DFT results

rigid-ion Morse (force field) run on MgZnGe4O10 in Amm2 finished: G_Hill = 88.46 GPa, polycrystalline Young's modulus (Hill) = 229.1 GPa, ν (Hill average) = 0.295, aggregate compressional wave velocity VP = 7.622 km s⁻¹, transverse elastic wave velocity in the polycrystal = 4.108 km s⁻¹, Debye temperature from elastic constants = 619.7 K
HSE run on tetragonal lanthanum fluoride selenide finished: calculated smallest direct gap = 1.99 eV [experimental value: band gap = 2.3 eV (powder, diffuse reflectance)]
linear response in PBEsol run on YCo2BeSi in P4/mmm finished: λe-ph = 0.30
DD-r2SCANH with spin-orbit coupling run on rhombohedral LuPaO₄ (lutetium protactinium oxide) in R-3m, No. 166 finished: calculated band gap = 5.22 eV
LDA run on arsenic in the (001) face of silicon at +4 percent strain with the hydrogen chemical potential set to Δμ = −0.2 eV finished: surface free energy = 0.479 J/m², clearing potential Δμ_clear = -1.06 eV, mean surface stress = 0.198 N/m, distance to the nearest phase transition = 0.039 eV
r²SCAN run on monoclinic BaAl₂O₇B₂ in C2, No. 5 finished: calculated band gap = 5.03 eV [experimental value: BaAl2O7B2 (R32): optical gap = 6.19 eV]
r2SCAN+rVV10 run on GdBiSe3 in Pnma finished: maximum magnetic moment on an individual atom = 7.00 Bohr magnetons, magnetization = 0.00 T, E(lowest non-FM order) − E(FM) = -1 meV per magnetic atom
HSE run on cubic Ta₄KO₉F₃ in P2₁3, No. 198 finished: calculated smallest direct gap = 5.65 eV
GGA-PBEsol run on Ba2NH in R-3m, +1% biaxial strain in the (0001) plane finished: cell volume per atom = 23.5 Å³ per atom [experimental value: unstrained Ba2NH (R-3m): volume = 23.97 Å³/atom (293 K, diffraction)]
r²SCAN run on hexagonal GdFe₃B₂ (gadolinium iron boride) in P6/mmm, No. 191 finished: calculated band gap = 0.00 eV
r²SCAN run on cubic rubidium hexaiodopalladate in Fm-3m, No. 225 finished: density = 4.75 g cm⁻³, energy above the convex hull of competing phases = 0 meV per atom, cohesive energy Ec = 2.35 eV/atom
HSE run on monoclinic Tl₃LuI₆ (thallium lutetium iodide) in C2, No. 5 finished: calculated band gap = 3.57 eV
r²SCAN run on hexagonal scandium monoselenide in P6₃/mmc, No. 194 finished: Debye temperature from elastic constants = 390.9 K
HSE run on tetragonal AgInCr₂Te₄ (silver indium chromium telluride) in I-42m, No. 121 finished: calculated band gap = 0.00 eV
optB88-vdW run on orthorhombic ordered Sn₀.₂₅Si₀.₇₅ in Fmm2, No. 42, ε_biax = -0.5% in the (001) plane finished: energy difference ΔE with respect to the unstrained lattice = 0.488 meV per atom, average in-plane normal stress (+ tensile, − compressive) = -0.613 GPa
GGA-PBE run on monoclinic Ga₆As₅Sb in Cm, No. 8 (remark: doubtful: it includes the strain energy of another functional's geometry) finished: enthalpy of formation = -0.28 eV/atom
r2SCAN+rVV10 run on hexagonal LiEuF₃ (lithium europium fluoride) in P6₃/mmc, No. 194 finished: enthalpy of formation = -3.65 eV/atom
LDA run on tetragonal YCo₂Ge₂ (yttrium cobalt germanide) in I4/mmm, No. 139 finished: cell volume per atom = 14.9 Å³ per atom
LDA run on scheelite-type strontium molybdate (remark: doubtful) finished: hole conductivity effective mass (directional harmonic mean) = 2.250 m0
r²SCAN run on orthorhombic Ba₂Pb₂Pa₂O₁₁ (barium lead protactinium oxide) in Cmmm, No. 65 finished: density = 7.63 g cm⁻³, energy above the convex hull of competing phases = 47 meV per atom, cohesive energy Ec = 5.84 eV/atom
r²SCAN run on tetragonal sodium indate in I4₁/amd, No. 141 finished: density = 5.84 g cm⁻³, cohesive energy Ec = 4.11 eV/atom
PW91 run on platinum, -1.6% [110] uniaxial strain finished: near-Fermi-level density of states (DOS, window half-width ≈ 0.2 eV) = 1.885 states/eV per atom, mean carrier speed at the Fermi energy = 4.034 10⁵ m/s, energy difference ΔE with respect to the unstrained lattice = 2.048 meV per atom, uniaxial stress (tension positive) = -3.152 GPa
r2SCAN+rVV10 with independent particles and HSE06's gap run on orthorhombic Ag₂KBS₃ in Pmmn, No. 59, gap: HSE06, wavelength: 589, thickness: 500 finished: high-frequency dielectric constant ε∞ in the independent-particle approximation = 5.21
CHGNet 0.3.0 (machine-learned potential) run on cubic CuCr₂Se₄ (copper chromium selenide) in Fd-3m, No. 227, -0.8% [001] uniaxial strain finished: energy difference ΔE with respect to the unstrained lattice = 0.095 meV per atom, uniaxial stress (tension positive) = -0.217 GPa
r2SCAN+rVV10 with independent particles and HSE06's gap, where absorption reaches 1 per μm run on orthorhombic NaCuS (sodium copper sulfide) in Pnma, No. 62 finished: photon energy at which the absorption coefficient reaches 1 μm⁻¹ = 1.85 eV
r2SCAN+U run on trigonal KNi₂CoO₆ (potassium nickel cobalt oxide) in P-31m, No. 162 finished: maximum phonon frequency ω_max at the Gamma point (no NAC) = 688 1/cm, wavenumber of the most intense Raman band = 618 1/cm, Raman efficiency of the most intense line above 50 cm⁻¹ = 6280.6 10⁻⁹ per cm and steradian, total Raman efficiency S_tot for shifts above 50 cm⁻¹ without LO lines = 9116.7 10⁻⁹ per cm and steradian, area fraction of the most intense Raman band among all bands above 50 cm⁻¹ (excluding longitudinal modes) = 69 %
GFN1-xTB (tight binding) run on wurtzite silicon carbide, ε = -1.5% along [11-20], all other strain components zero finished: lowest ω_opt(Γ) (< 0 if imaginary) = 233.1 1/cm
r²SCAN run on CdRh2O4 in Fd-3m (remark: doubtful: it includes the strain energy of another functional's geometry) finished: enthalpy of formation = -1.07 eV/atom
r2SCAN+rVV10 run on Pb5Al2Te8 in P-3m1 finished: cell volume per atom = 34.1 Å³ per atom
GGA-PBE run on tetragonal YNi₄Al₈ intermetallic in I4/mmm, No. 139 finished: magnetic moment per atom = 0.00 μB/atom
r2SCAN+rVV10 run on tetragonal RbMg₄Bi₂Te (rubidium magnesium bismuth telluride) in P4/mmm, No. 123 finished: cell volume per atom = 32.4 Å³ per atom
GGA-PBEsol run on cristobalite-type BAsO4 in I-4, at 10 GPa finished: me* = 0.61 m0